crystal  space group  system  theory  result  measured
Mo6Ga31  #2  -  r2SCAN meta-GGA  energy above hull 21 meV/atom; cohesive energy 3.41 eV/atom; states at Fermi level 0.30 per eV per atom; unenhanced Sommerfeld coefficient 26.3 mJ/(mol K²); density 7.09 g/cm³  -
clinopyroxene NaInGe2O6  -  -  r2SCAN meta-GGA  isochoric heat capacity (50 K) 32 J/(mol K); isochoric heat capacity (100 K) 85 J/(mol K); isochoric heat capacity (200 K) 152 J/(mol K); isochoric heat capacity (298 K) 187 J/(mol K); isochoric heat capacity (600 K) 228 J/(mol K); isochoric heat capacity (1000 K) 241 J/(mol K)  -
α-SnF2  C2/c  -  r2SCAN meta-GGA  isochoric heat capacity (50 K) 24.6 J/(mol K); isochoric heat capacity (100 K) 44.7 J/(mol K); isochoric heat capacity (200 K) 62.4 J/(mol K); isochoric heat capacity (298 K) 68.4 J/(mol K); isochoric heat capacity (600 K) 73.2 J/(mol K); isochoric heat capacity (1000 K) 74.1 J/(mol K)  heat capacity = 72.4 J/(mol K) (298.15 K)
MnNiRhSn  F-43m  -  r2SCAN meta-GGA  energy above hull 52 meV/atom; cohesive energy 4.52 eV/atom; states at Fermi level 0.83 per eV per atom; unenhanced Sommerfeld coefficient 7.84 mJ/(mol K²); density 9.50 g/cm³; formation energy with spin-orbit coupling -0.370 eV/atom  -
Ba2CoRuO6  C2/m  -  r2SCAN+U  vibrational entropy (50 K) 19 J/(mol K); vibrational entropy (100 K) 64 J/(mol K); vibrational entropy (200 K) 152 J/(mol K); vibrational entropy (298 K) 225 J/(mol K); vibrational entropy (600 K) 379 J/(mol K); vibrational entropy (1000 K) 501 J/(mol K)  -
ScZrPtCu  #216  -  r2SCAN meta-GGA  energy above hull 66 meV/atom; cohesive energy 5.53 eV/atom; states at Fermi level 0.78 per eV per atom; unenhanced Sommerfeld coefficient 7.36 mJ/(mol K²); density 9.25 g/cm³; formation energy with spin-orbit coupling -0.708 eV/atom  -
CaGa2Sb2  #166  -  r2SCAN+rVV10  energy above hull 14 meV/atom; cohesive energy 3.32 eV/atom; states at Fermi level 0.04 per eV per atom; unenhanced Sommerfeld coefficient 0.45 mJ/(mol K²); density 5.11 g/cm³; formation energy with spin-orbit coupling -0.543 eV/atom  -
B20 NiSi  -  -  r2SCAN with the coupling to phonons  Sommerfeld coefficient γ in r2SCAN, with any correction for spin-orbit coupling 1.61 mJ/(mol K²)  NiSi (Pnma): Sommerfeld coefficient = 1.73 mJ/(mol K²)
Ba4Mn2O7  Cmce  -  r2SCAN+U  isochoric heat capacity (50 K) 62 J/(mol K); isochoric heat capacity (100 K) 144 J/(mol K); isochoric heat capacity (200 K) 238 J/(mol K); isochoric heat capacity (298 K) 277 J/(mol K); isochoric heat capacity (600 K) 311 J/(mol K); isochoric heat capacity (1000 K) 320 J/(mol K)  -
alpha-cristobalite SiO2  -  -  r2SCAN, harmonic, at constant volume  harmonic heat capacity at 298 K by r2SCAN 44.1 J/(mol K)  heat capacity = 10.56 cal/(mol K) (cristobalite (low-temperature form), 298 K)
PdPt2Ga6  #164  -  r2SCAN meta-GGA  energy above hull 8 meV/atom; cohesive energy 4.18 eV/atom; states at Fermi level 0.35 per eV per atom; unenhanced Sommerfeld coefficient 7.38 mJ/(mol K²); density 9.72 g/cm³; formation energy with spin-orbit coupling -0.557 eV/atom  -
LaZnAl  #62  -  r2SCAN meta-GGA  energy above hull 0.0 meV/atom; cohesive energy 3.48 eV/atom; states at Fermi level 0.29 per eV per atom; unenhanced Sommerfeld coefficient 2.07 mJ/(mol K²); density 5.57 g/cm³  -
Sc4PdZn2Al  R-3m  -  r2SCAN meta-GGA  energy above hull 8 meV/atom; cohesive energy 3.90 eV/atom; states at Fermi level 0.54 per eV per atom; unenhanced Sommerfeld coefficient 10.08 mJ/(mol K²); density 4.97 g/cm³  -
K3CeU3S8  #166  -  r2SCAN+rVV10  energy above hull 35 meV/atom; cohesive energy 5.19 eV/atom; states at Fermi level 0.32 per eV per atom; unenhanced Sommerfeld coefficient 11.2 mJ/(mol K²); density 4.76 g/cm³; formation energy with spin-orbit coupling -1.868 eV/atom  -
GeSn3O8  C2/m  -  PET-OMAD-S (machine-learned potential)  lowest optical phonon at the zone centre (negative if imaginary) 121.1 cm⁻¹; mean linear thermal expansion coefficient at 300 K 4.803 10⁻⁶/K; mean Grüneisen parameter at 300 K 1.003; heat capacity at constant pressure at 300 K 223.7 J/(mol K); entropy at 298.15 K 208.6 J/(mol K)  -
perovskite BaSnO3  -  -  r2SCAN, harmonic, at constant volume  harmonic heat capacity at 298 K by r2SCAN 103.0 J/(mol K)  -
Sc5C  #166  -  r2SCAN meta-GGA  energy above hull 38 meV/atom; cohesive energy 4.88 eV/atom; states at Fermi level 0.72 per eV per atom; unenhanced Sommerfeld coefficient 10.14 mJ/(mol K²); density 3.02 g/cm³  -
NiAu  P4/nmm  at 4 GPa  PBEsol+DMFT  electronic heat capacity coefficient γ 17.574 mJ/(mol K²)  -
YMgFe2  Pmma  -  PET-OMat, harmonic, on a structure that the potential relaxed and DFT didn't  ratio of the lowest phonon gap's upper edge to its lower (1 if there is no gap) by a learned potential 1; zero-point energy by a learned potential 32.1 meV per atom; vibrational entropy at 298 K by a learned potential 128.8 J/(mol K)  -
ScMg2Au2Zn2  #166  -  r2SCAN meta-GGA  energy above hull 34 meV/atom; cohesive energy 2.96 eV/atom; states at Fermi level 0.40 per eV per atom; unenhanced Sommerfeld coefficient 6.58 mJ/(mol K²); density 8.09 g/cm³; formation energy with spin-orbit coupling -0.525 eV/atom  -
CaSc2Ga3  #123  -  r2SCAN meta-GGA  energy above hull 56 meV/atom; cohesive energy 3.69 eV/atom; states at Fermi level 0.55 per eV per atom; unenhanced Sommerfeld coefficient 7.80 mJ/(mol K²); density 4.62 g/cm³  -
Rb5Au3O2  #55  -  r2SCAN+rVV10  vibrational entropy (50 K) 128 J/(mol K); vibrational entropy (100 K) 249 J/(mol K); vibrational entropy (200 K) 396 J/(mol K); vibrational entropy (298 K) 488 J/(mol K); vibrational entropy (600 K) 657 J/(mol K); vibrational entropy (1000 K) 783 J/(mol K)  -
Co5Ir  #123  -  PBEsol+DMFT  electronic heat capacity coefficient γ 95.40 mJ/(mol K²)  -
Ni2Si  #225  -  r2SCAN meta-GGA  lowest optical phonon at the zone centre (negative if imaginary) 251.6 cm⁻¹; mean linear thermal expansion coefficient at 300 K 8.657 10⁻⁶/K; mean Grüneisen parameter at 300 K 1.583; heat capacity at constant pressure at 300 K 67.11 J/(mol K); entropy at 298.15 K 72.81 J/(mol K)  Ni2Si (Pnma): linear thermal expansion coefficient = 16.5 10⁻⁶/K (298 K), heat capacity = 16.8 cal/(mol K) (293 K)